Simulation summary

Ba2ZrPbO6 (C2/m) by HSE06 hybrid DFT -> lattice parameter a 10.34 Å, b lattice parameter 5.968 Å, c 5.985 Å, density 7.380 g/cm³, average distance from each atom to its closest neighbor 2.229 Å, angle β between the conventional lattice vectors a and c 125.4 deg
LuNiGa5 (P4/mmm) by r2SCAN meta-GGA -> lattice parameter a 4.187 Å, c 6.618 Å, density 8.334 g/cm³, average distance from each atom to its closest neighbor 2.588 Å, smallest first-neighbour distance of nickel 2.462 Å, longest Ni bond length in the first coordination shell 2.462 Å
A15 V3Ir, Sn atom occupying a vanadium lattice site, substituted fraction x = 1/24 by r2SCAN meta-GGA -> lattice parameter a 4.781 Å, average distance from the dopant site to its 14 nearest neighbors 2.828 Å, change in cell volume per atom 1.546 %
InGa4AlP6 (C2) by r2SCAN meta-GGA -> lattice parameter a 5.528 Å, b lattice parameter 16.58 Å, c 5.536 Å
Fe6Si (R-3m) by DFT (PBEsol) -> lattice parameter a 3.918 Å, c 16.96 Å, density 8.022 g/cm³, average distance from each atom to its closest neighbor 2.391 Å, longest Fe bond length in the first coordination shell 2.452 Å
Ba5In4Te4S7 (Imm2) by r2SCANh -> lattice parameter a 4.404 Å, b lattice parameter 39.444 Å, c 7.423 Å; vs expt.: a = 4.376, b = 39.11, c = 7.345 Å (293 K, diffraction, on the paper's own axes)
Sc2S2Te (Immm), +1.5% biaxial strain in the (001) plane by HSE06 hybrid DFT -> lattice parameter a 3.965 Å, b lattice parameter 5.167 Å, c 12.49 Å, density 3.656 g/cm³, average distance from each atom to its closest neighbor 2.641 Å, smallest first-neighbour distance of tellurium 2.914 Å
C15 HfMo2 by optB86b-vdW -> lattice parameter a 7.523 Å; vs expt.: a = 7.56 Å (C15 Cu2Mg type)
moganite (SiO2) (C2/c), +0.8% biaxial strain in the (010) plane by r2SCAN meta-GGA -> lattice parameter a 13.92 Å, b lattice parameter 4.861 Å, c 8.794 Å, density 2.586 g/cm³, average distance from each atom to its closest neighbor 1.612 Å, smallest first-neighbour distance of oxygen 1.612 Å; vs expt.: unstrained SiO2 (α tridymite, C2/c): density 2270 kg/m³
Ca2Au (Cmce), -0.5% uniaxial strain along [100] by r2SCAN meta-GGA -> lattice parameter a 4.414 Å, b lattice parameter 7.057 Å, c 13.12 Å, density 4.505 g/cm³, average distance from each atom to its closest neighbor 2.924 Å, smallest first-neighbour distance of calcium 2.924 Å
Zr2MnIr2CuAl2 (Fmm2), (100)-plane biaxial strain: +1.5% by r2SCAN meta-GGA -> lattice parameter a 8.607 Å, b lattice parameter 8.927 Å, c 12.85 Å, density 9.947 g/cm³, average distance from each atom to its closest neighbor 2.652 Å, smallest first-neighbour distance of iridium 2.665 Å
LaY2Cu (P4/mmm) by r2SCAN meta-GGA -> lattice parameter a 3.497 Å, c 9.209 Å, density 5.606 g/cm³, average distance from each atom to its closest neighbor 3.116 Å
LuScH2Br4 (P-6m2) by HSE06+D3 -> lattice parameter a 3.663 Å, c 14.30 Å, density 5.412 g/cm³, average distance from each atom to its closest neighbor 2.466 Å
antifluorite Li2S by optB88-vdW -> lattice parameter a 5.686 Å; vs expt.: a = 5.71 Å (fluorite, X-ray diffraction)
GeAs2Te4 (R-3m), -1.2% biaxial strain in the (0001) plane by r2SCAN+rVV10 -> lattice parameter a 4.037 Å, c 40.80 Å, density 6.340 g/cm³, average distance from each atom to its closest neighbor 2.858 Å, smallest first-neighbour distance of arsenic 2.814 Å, longest As bond length in the first coordination shell 2.988 Å; vs expt.: unstrained GeAs2Te4 (trigonal, R-3m): a = 4.083, c = 40.38 Å, density 6.26 g/cm³ (X-ray density)
Ru6Cd5P (Immm), at 10 GPa by r2SCAN meta-GGA -> lattice parameter a 4.326 Å, b lattice parameter 6.500 Å, c 12.89 Å, density 10.99 g/cm³, average distance from each atom to its closest neighbor 2.521 Å, smallest first-neighbour distance of cadmium 2.624 Å
ordered TiSi0.75Ge0.25 (P2/m), +3% [100] uniaxial strain by r2SCAN meta-GGA -> lattice parameter a 4.450 Å, b lattice parameter 3.626 Å, c 7.510 Å, density 4.788 g/cm³, average distance from each atom to its closest neighbor 2.597 Å, smallest first-neighbour distance of germanium 2.646 Å
MgAl2O4 spinel (Fd-3m) by B3LYP -> lattice parameter a 8.119 Å; vs expt.: a = 8.083 Å (face-centred cubic)
Cs2PbSb2 (Ibam) by r2SCAN meta-GGA -> lattice parameter a 8.196 Å, b lattice parameter 15.76 Å, c 7.689 Å, density 4.793 g/cm³, average distance from each atom to its closest neighbor 3.353 Å
TiAs (P63/mmc), +1.5% uniaxial strain along [11-20] by r2SCAN meta-GGA -> lattice parameter a 3.646 Å, c 11.98 Å, density 5.863 g/cm³, average distance from each atom to its closest neighbor 2.558 Å, smallest first-neighbour distance of titanium 2.532 Å, longest Ti bond length in the first coordination shell 2.648 Å; vs expt.: unstrained TiAs (P63/mmc): a = 3.64, c = 12.06 Å (powder)
ordered Hg0.6Zn0.4Te (Cm), Se atom occupying a Te lattice site (site 4 of 5), substituted fraction x = 1/15 by r2SCAN meta-GGA -> lattice parameter a 7.781 Å, b lattice parameter 4.493 Å, c 18.61 Å, average distance from the dopant site to its 4 nearest neighbors 2.601 Å, change in cell volume per atom -1.256 %
Kr (P63/mmc) by HSE06+D3 -> lattice parameter a 4.289 Å, density 2.497 g/cm³, average distance from each atom to its closest neighbor 4.286 Å, minimum pair distance r_min around Kr sites 4.286 Å; vs expt.: Kr (P63/mmc): a = 4 Å (film, 26 K); Kr (solid, Fm-3m): density 2.801 g/cm³ (solid at melting point)
geversite (PtSb2) by PBE+D3 -> lattice parameter a 6.473 Å; vs expt.: a = 6.43 Å (300 K)
NbSTe (Cm), at 6 GPa by r2SCAN+rVV10 -> lattice parameter a 25.43 Å, b lattice parameter 3.434 Å, c 5.943 Å, density 6.574 g/cm³, average distance from each atom to its closest neighbor 2.541 Å, smallest first-neighbour distance of sulfur 2.400 Å